Simulation summary

At the r2SCAN meta-GGA level, CoPdNi4 in P2/m (remark: doubtful: the cells may be in different spin or electronic states, so their differences needn't come from the stated change) shows a magnetic moment of 0.90 μB/atom.

According to r2SCAN meta-GGA, MnNiCuAl in F-43m has a magnetic moment of 1.02 μB/atom.

According to DFT-LDA, FePt2Ni in P4/mmm ((001) biaxial strain, ε = +0.75%) has a magnetic moment of 1.15 μB/atom.

According to r2SCAN meta-GGA, Ba4SrAu2 in Ima2 has a magnetic moment of 0.07 μB/atom.

At the revPBE+D3 level, inverse Heusler Fe2CoSi in F-43m shows a magnetic moment of 1.23 μB/atom. Experimentally, it has a saturation moment per atom of 1.248 μB (inverse Heusler Xa (Hg2CuTi type)).

At the DFT (PBEsol) level, Sc3Ag3VSe8 in R-3m shows a magnetic moment of 0.07 μB/atom.

According to HSEsol, LaGaN2 in P3121 has a magnetic moment of 0.00 μB/atom.

According to PBEsol+SOC, TiAl3-type VPd3 (+4.5% [100]/[001] shear strain) has a magnetic moment of 0.12 μB/atom.

According to r2SCAN meta-GGA, Tb7MnBr12 in R-3 (remark: 4f moments left out) has a magnetic moment of 0.00 μB/atom.

According to r²SCAN+rVV10, Ti3AlP4 in P-6m2 has a magnetic moment of 0.00 μB/atom.

At the r2SCAN meta-GGA level, Er2Al3N5 in R-3m (remark: 4f moments left out) shows a magnetic moment of 0.00 μB/atom.

According to DFT-LDA, CoAl4 in R-3m has a magnetic moment of 0.08 μB/atom.